At the r2SCAN+rVV10 level, Al2SbSe4 (P4/nnc) shows a formation enthalpy of -0.79 eV atom⁻¹.
At the r²SCAN level, HfTa2 (P63/mmc) shows an intraband plasma frequency Ω_p of 3.2 eV, an rms Fermi velocity √⟨v_F²⟩ of 0.22 ×10⁶ m/s, a DOS at E_F summed over both spin channels of 1.68 per eV per atom, an electron–phonon coupling constant λ of 1.12, a λ_tr of 1.17 and a median phonon energy weighted by α_tr²F(ω)/ω of 10 meV.
At the HSE06+D3 level, AuPS2 (Pm) (+2% biaxial strain in the (100) plane) shows a computed E_g of 1.44 eV.
At the r²SCAN level, Ca2Pt6Si (C2/m) shows a B_0 of 158 GPa.
According to r²SCAN, a Sr substitutional on Hf paired with a La substitutional on Hf in HfO4Zr (Pc) (ordered alloy) (remark: the host may rearrange around La_Hf–Sr_Hf(+1)) has a donor level (+/0) above E_v of 0.03 eV.
At the r2SCAN+rVV10 and r2SCAN level, In2TeS2 (I41md) (remark: signs depend on the cell's orientation) shows an e15 coefficient of -0.11 C/m², an e31 coefficient of -0.14 C/m² and an e33 coefficient of 0.20 C/m².
According to revTPSS, perovskite KZnF3 (Pm-3m) has a G (polycrystalline average) of 37.2 GPa, an orientation-averaged Young's modulus of 95.9 GPa, a Poisson's ratio (polycrystalline average) of 0.289, an elastic stiffness coefficient c11 of 135 GPa, an elastic stiffness coefficient c12 of 46.1 GPa and an elastic stiffness coefficient c13 of 46.1 GPa. Experimentally, it has a shear modulus of 39.2 GPa (cubic perovskite, 295 K, Hill average of measured single-crystal elastic constants, ultrasonic pulse), a Poisson's ratio of 0.289 (perovskite, 295 K, Hill average of measured single-crystal constants, ultrasonic pulse), a C11 of 134.5 GPa and a C12 of 52.7 GPa.
According to r²SCAN, Ca2O4Pd (Pbam) has a phonon free energy F_ph(50 K) of 65 meV atom⁻¹, a phonon free energy F_ph(100 K) of 64 meV atom⁻¹, a phonon free energy F_ph(200 K) of 56 meV atom⁻¹, a phonon free energy F_ph(298 K) of 42 meV atom⁻¹, a phonon free energy F_ph(600 K) of -40 meV atom⁻¹ and a phonon free energy F_ph(1000 K) of -204 meV atom⁻¹.